| compound | space group | system | theory | result | observed |
|---|---|---|---|---|---|
| K2B4O5(OH)4 | Pbcn | - | r2SCAN | stiffness coefficient c11 54.2 GPa; stiffness coefficient c12 18.0 GPa; stiffness coefficient c13 26.6 GPa; stiffness coefficient c22 41.1 GPa; stiffness coefficient c23 19.2 GPa; stiffness coefficient c33 75.4 GPa | - |
| CsPbCO₃F | P6̄m2 | +1.5% biaxial strain in the (0001) plane | PBEsol+SOC | cell volume per atom 18 Å³ per atom | unstrained CsPbCO3F (P-6m2): volume = 18.35 Å³/atom (293 K, diffraction) |
| Cs3LaNp2Se6 | C2/m | - | r²SCAN+rVV10 | electron mass parallel to the b-axis 0.39 mₑ; effective mass of electrons along the crystallographic a axis 0.39 mₑ; conduction-band effective mass normal to the (001) plane 0.65 mₑ | - |
| KCu3S2 | P-3m1 | - | PET-OMAD-S (machine-learned potential) | cell volume per atom 23 Å³ per atom | KCu3S2 (C2/m): volume = 18.23 Å³/atom (diffraction) |